First-principles data

VFe2Co in P4/mmm was studied in r2SCAN with spin–orbit coupling, where its orbital contribution to the V magnetic moment with spins oriented along the c axis equals -0.022 μ_B, its orbital contribution to the Co magnetic moment with spins oriented along the c axis equals 0.059 μ_B, its V orbital moment for magnetization along the a axis equals -0.021 μ_B and its Co orbital moment for magnetization along the a axis equals 0.060 μ_B.

zincblende Si₀.₅Ge₀.₅ (+3.6% axial strain in the [001] direction) was studied in PET-OMAD-S (machine-learned potential), where its strain energy per atom equals 7.984 meV per atom and its tension-positive uniaxial stress equals 3.458 GPa.

Within r²SCAN, Ca₄AuZn₂ in I4/mmm is found to have a calculated E_gap with SO coupling of 0.00 eV.

SnTaTe₂ in P6̄m2 was studied in r2SCAN+rVV10, where its DOS(EF) (with SOC) equals 0.46 per eV per atom.

KBi(C₂O₄)₂·5H₂O in Fdd2 was studied in r2SCAN+rVV10, where its hole effective mass along [001] equals 2.0 m_e, its hole mass along the b-axis equals 2.2 m_e and its mh* along a equals 7.8 m_e.

Conduction-band electrons in AgTiO(AsO₄) in C2/c was studied in HSE06 with spin–orbit coupling, where its S at carrier concentration 1e+18 cm⁻³ and T = 600 K equals -674 μV K⁻¹, its S at carrier concentration 1e+19 cm⁻³ and T = 600 K equals -477 μV K⁻¹, its S at carrier concentration 1e+20 cm⁻³ and T = 600 K equals -288 μV K⁻¹ and its S at carrier concentration 1e+21 cm⁻³ and T = 600 K equals -133 μV K⁻¹.

Within r²SCAN, Ca₃GeSe₄ in P4/mmm is found to have a formation energy per atom of -1.75 eV/atom.

Within r²SCAN, chalcopyrite BeSiN₂ is found to have a Si–N nearest-neighbor distance of 1.74 angstrom and a Be–N nearest-neighbor distance of 1.77 angstrom.

CsMnSe2 in I-4m2 was studied in r²SCAN, where its bulk modulus K equals 28 GPa.

Within r²SCAN, V₁₂FeGe₃ in Pmmm is found to have an electric field gradient Vzz at Fe of 0.21 ×10²¹ V/m² and a η of the EFG at Fe of 0.70.

C₁₁H₉N₃O₂S in P2₁ was studied in r2SCAN+rVV10, where its effective electron mass in the a direction equals 2.2 m_e and its electron m* (∥ b) equals 4.9 m_e.

KVP2O7 in P21/c was studied in r2SCAN+U, where its mean Bader effective charge QB of K equals 0.90 e, its mean Bader effective charge QB of V equals 2.08 e, its mean Bader effective charge QB of P equals 3.88 e and its mean Bader effective charge QB of O equals -1.54 e.

Within GGA-PBEsol, TiWP₂ in P3̄m1 is found to have a bulk modulus K of 198 GPa.

Interstitial Cd in K2Cd(SeO3)2 in R-3m was studied in HSE (remark: further charges may be stable), where its ε(2+/0) − Ev equals 3.26 eV and its Ec − ε(2+/0) equals 2.21 eV.

P-type carriers in YSi₃N₅ in P2₁2₁2₁ was studied in r2SCAN with spin–orbit coupling, where its S at carrier concentration 1e+18 cm⁻³ and T = 300 K equals 729 μV K⁻¹, its S at carrier concentration 1e+19 cm⁻³ and T = 300 K equals 531 μV K⁻¹, its S at carrier concentration 1e+20 cm⁻³ and T = 300 K equals 333 μV K⁻¹ and its S at carrier concentration 1e+21 cm⁻³ and T = 300 K equals 138 μV K⁻¹.

the palladium silicide (112̄1)/ScPt₃(111) interface was studied in r2SCAN+rVV10, where its ideal work of separation equals 3.57 J/m^2, its shortest interatomic distance across the interface equals 2.31 angstrom and its ΔΦ (Pd₂Si relative to ScPt₃) equals 0.127 eV.

Within r²SCAN, Mg₅ZnIn in P4/mmm is found to have an optical absorption per unit volume of a small spherical particle in water between 400 and 700 nm of 8.3 μm²/μm³ and an optical absorption per unit volume of a small spherical particle in water between 700 and 1350 nm of 2.6 μm²/μm³.

CuAlS2 in P42/m was studied in HSE06+BSE, where its exciton binding energy (lowest direct state) equals 0.739 eV and its refractive index n at 589 nm with electron-hole interaction equals 2.228. In experiments on CuAlS2 (I-42d), the exciton binding energy is 70 meV, or 0.07 eV. In experiments on CuAlS2 (chalcopyrite, I-42d), the refractive index is 2.4.

rhombohedral Zn₃B₇O₁₃Cl boracite was studied in r²SCAN (remark: signs depend on the cell's orientation), where its electro-optic coefficient r33 equals -0.84 pm/V, its electro-optic coefficient r22 equals 0.42 pm/V, its electro-optic coefficient r13 equals 0.05 pm/V and its electro-optic coefficient r51 equals 0.00 pm/V.

Li₂MnNpO₆ in P1 was studied in r2SCAN+U, where its Mn-site μ_spin magnitude (incl. SOC) equals 3.29 μ_B, its Np-site μ_spin magnitude (incl. SOC) equals 0.18 μ_B and its total spin mag. moment incl. SO coupling equals 3.99 μB per formula unit.

Ca₃YCuSi₇ in P6̄m2 (spin-orbit: if heavy) was studied in isotropic Eliashberg theory in r2SCAN, where its isotropic Migdal–Eliashberg critical temperature equals 5.1 K.

Ca2B2O5 in P-1 was studied in r²SCAN, where its mean atomic volume equals 12.1 Å3/atom. Experiment gives Ca2B2O5 (P21/c) a volume of 11.98 Å³/atom (diffraction).

HgIn₄As₄Se in R3m was studied in TM, where its calculated Eg equals 0.00 eV.

LaYSn2 in Amm2 was studied in LDA, where its mean atomic volume equals 28.2 Å3/atom.

NbO(AsO4) in P4/n (temperature: 300) was studied in HSE, where its lattice thermal conductivity along the most conductive direction at 300 K from the Boltzmann transport equation with HSE06 equals 9.80 W/(m·K), its average isotopically pure lattice thermal conductivity at 300 K (BTE, HSE06) equals 8.03 W/(m·K), its fractional four-phonon scattering rate Γ4/Γ_tot of heat-carrying phonons at 300 K from the HSE06 Boltzmann transport equation (BTE) equals 8.0 %, its mean free path above which phonons carry half of the heat at 300 K (Boltzmann transport, HSE06) equals 29.9 nm, its lattice thermal conductivity κa at 300 K (Boltzmann transport, HSE06 hybrid functional) equals 9.80 W/(m·K) and its BTE-calculated LTC along the b axis at 300 K using HSE06 equals 9.80 W/(m·K).

Within r²SCAN, Sc2Fe3Pt in P63/mmc is found to have a density of electronic states at εF of 0.61 per eV per atom.

kagome CsTi₃Bi₅ was studied in r2SCAN+rVV10, where its resistivity–mean free path product along the worst axis equals 463 ×10⁻¹⁶ Ω m².

Electrons in CaHPO4 in P1 was studied in r2SCAN with spin–orbit coupling, where its S at carrier concentration 1e+18 cm⁻³ and T = 300 K equals -412 μV K⁻¹, its S at carrier concentration 1e+19 cm⁻³ and T = 300 K equals -221 μV K⁻¹ and its S at carrier concentration 1e+20 cm⁻³ and T = 300 K equals -73 μV K⁻¹.

SrCa3Zn in Cm was studied in r²SCAN, where its logarithmic derivative of the magnetic moment with respect to volume equals -0.39 and its bulk modulus of elasticity equals 19.2 GPa.

Within r2SCAN shifted to the HSE06 gap with spin–orbit coupling, Cs3Na2NpS6 in C2/m is found to have a RI (long-wavelength limit) of 2.28, a high-frequency relative permittivity of 5.18, an index of refraction n for 589 nm light of 2.37, a Δn (long-wavelength limit) of 0.031, a Δn at 589 nm of 0.124 and an absorption threshold for vertical transitions at α = 1 μm⁻¹ of 1.60 eV.

La2Ag2In in P4/mbm was studied in r²SCAN, where its optical absorption per unit volume of a small spherical particle in water between 400 and 700 nm equals 20 μm²/μm³ and its optical absorption per unit volume of a small spherical particle in water between 700 and 1350 nm equals 6.6 μm²/μm³.

Within r2SCAN shifted to the HSE06 gap, Ba₂NdRuO₆ in C2/m (remark: 4f levels left out) is found to have a calculated onset–gap separation (E_onset − E_gap) of 0.64 eV, an absorption threshold for vertical transitions at α = 10 μm⁻¹ of 3.08 eV, a coefficient of direct absorption for 589 nm light of 0.00 per μm and a theoretical maximum power conversion efficiency of a 0.5 μm thick solar cell from direct absorption of 5.2 %.